First-principles data

Q: What does DFT-r2SCAN give for PdHg4 (space group Im-3m)?
A: The volume is 24.8 Å³ per atom.

Q: What does MACE-MPA-0 (machine-learned potential) give for tetragonal ScCoFeGe$_2$ (space group I-4m2) ((001) plane strained biaxially by -1.5%)?
A: The volume is 14.7 Å³ per atom.

Task: estimate the DFT-r2SCAN result for tetragonal RhPu$_2$N$_2$ (space group I4/mmm).
Answer: volume 15.1 Å³ per atom

Q: What does DFT-r2SCAN give for orthorhombic MgIrGe (space group Pnma)?
A: The volume is 16.3 Å³ per atom.

Task: estimate the r2SCAN+rVV10 result for In5Te (space group P-1) (no spin).
Answer: volume 27.6 Å³ per atom

Q: What does DFT-r2SCAN give for orthorhombic ZnAl$_2$GeN$_4$ (space group Pmn2$_1$)?
A: The volume is 10.9 Å³ per atom.

Task: estimate the HSE06+D3 result for C2Cl4N3P (space group Cmcm).
Answer: volume 20.6 Å³ per atom

Q: What does DFT-PBEsol give for Sr3SiO (space group Pnma)?
A: The volume is 25.1 Å³ per atom.
Experiment gives it a volume of 25.54 Å³/atom (diffraction).

Q: What does DFT-r2SCAN give for cubic Co$_3$S$_4$ (tricobalt tetrasulfide) (space group Fd-3m)?
A: The volume is 15.1 Å³ per atom.
In experiments on it, the volume is 14.91 Å³/atom (diffraction).

Task: estimate the PET-MAD-S 1.6 (machine-learned potential) result for chalcopyrite beryllium silicon nitride.
Answer: volume 8.3 Å³ per atom
When BeSiN2 (Pna21) is measured, the volume is 8.36 Å³/atom (diffraction).

Task: estimate the DFT-r2SCAN result for orthorhombic Ce$_2$Al$_2$Sn (space group Cmcm).
Answer: volume 27.1 Å³ per atom

Task: estimate the r2SCAN+rVV10 result for orthorhombic LaAuTe$_2$ (space group Pbcm).
Answer: volume 29.2 Å³ per atom

Q: What does DFT-r2SCAN give for tetragonal ThFeCH (space group P4$_2$/mmc)?
A: The volume is 13.1 Å³ per atom.

Task: estimate the r2SCAN+rVV10 result for antifluorite potassium hexachloroplatinate.
Answer: volume 25.1 Å³ per atom
In experiments on it, the volume is 25.69 Å³/atom (293 K, diffraction).

Q: What does rev-vdW-DF2 give for AlAsSe3 (space group Cmc21)?
A: The volume is 22.8 Å³ per atom.

Q: What does DFT (LDA) give for cubic BaSrCaRuO$_6$ (space group F-43m) (remark: not the ground state; doubtful)?
A: The volume is 13.5 Å³ per atom.

Q: What does DFT-PBEsol give for NbW2Al (space group P4/mmm) (P4/mmm order with 33% unlike pairs)?
A: The volume is 15.9 Å³ per atom.

Q: What does DFT-PBEsol give for cubic Li$_2$PbSi (space group F-43m)?
A: The volume is 20.0 Å³ per atom.

Q: What does r2SCAN+rVV10 give for Zr2SeS3 (space group C2/m)?
A: The volume is 24.2 Å³ per atom.

Task: estimate the DFT-r2SCAN result for RhIn2 (space group P4/mmm).
Answer: volume 21.1 Å³ per atom

Task: estimate the DFT-r2SCAN result for triclinic RbSb$_2$(PO$_4$)(SO$_4$)$_2$ (space group P-1).
Answer: volume 14.7 Å³ per atom

Task: estimate the rVV10 result for triclinic ordered AuTlI$_{1.5}$Br$_{2.5}$ (space group P1) ((001) plane strained biaxially by +3%).
Answer: volume 36.7 Å³ per atom

Q: What does DFT-r2SCAN give for monoclinic V$_2$Ni$_2$Rh (space group C2/m)?
A: The volume is 12.2 Å³ per atom.

Task: estimate the r2SCAN+rVV10 result for monoclinic ordered Rb$_{0.5}$Na$_{0.5}$PuBr$_4$ (space group P2/m).
Answer: volume 36.0 Å³ per atom